Computed values

Crystal & Symmetry & System & Theory & Result & experiment \\
\hline
monoclinic Sr2Co2O5 & C2 & - & r²SCAN+U & V/N 14 A^3/atom & Sr2Co2O5 (Ima2): volume 13.36 Å³/atom (diffraction) \\
Li2EuSe2 & P-3m1 & - & r²SCAN+rVV10 & E_form -1.8 eV atom⁻¹ & - \\
monoclinic BaPbFe2O5 & C2 & - & DFT-r2SCAN & total magnetic moment per atom 0.0 μB/atom & - \\
hexagonal SrZn5 & P6/mmm & - & DFT-r2SCAN & bulk modulus K 65 GPa & - \\
cubic GaSb & - & at 4 GPa & B3PW91 & computed lowest direct bandgap 1.605 eV & GaSb (F-43m) at ambient pressure: band gap 0.68 eV (300 K) \\
GaP containing 8×10¹⁶ cadmium atoms/cm³ at a strain of +0.5% & - & - & VASP (r²SCAN) & dopant ionization energy 66.1 meV; carrier freezeout temperature (Tfo) 202 K & - \\
tetragonal MgAlGe & P4/nmm & - & DFT-r2SCAN & mass density 3.69 g cm⁻³; E_hull (compound itself excluded from the hull) 139 meV/atom; cohesive energy of the solid 3.11 eV atom⁻¹; D(EF) 0.34 per eV per atom & - \\
orthorhombic Na2Si2Se5 & Cmcm & - & r²SCAN+rVV10 & E_form -0.8 eV atom⁻¹ & - \\